Computed values

rhombohedral indium sulfide (space group #148) was studied in r2SCAN meta-GGA, where its incompressibility equals 61 GPa. Experimentally, In2S3 (I41/amd) has a bulk modulus of 63 GPa (powder, high-pressure X-ray diffraction).
tetragonal NbVPt2 (space group #123) was studied in r2SCAN meta-GGA, where its incompressibility equals 256 GPa.
tetragonal Co3PtNi2 (space group #141) was studied in r2SCAN meta-GGA, where its incompressibility equals 224 GPa.
monoclinic NaCuSi6As6 (space group #10) was studied in r2SCAN meta-GGA, where its incompressibility equals 32 GPa.
Within r2SCAN+U, orthorhombic MnFeRuO6 (space group #31) is found to have an incompressibility of 201 GPa.
SrNi2Al9 (space group P6/mmm) was studied in r2SCAN meta-GGA, where its incompressibility equals 88 GPa.
Within r2SCAN meta-GGA, tetragonal Ca2AuIn8 (space group #123) is found to have an incompressibility of 48 GPa.
orthorhombic Cd2BeS2Se (space group #44) was studied in PET-MAD-S 1.6 (machine-learned potential), where its incompressibility equals 65 GPa.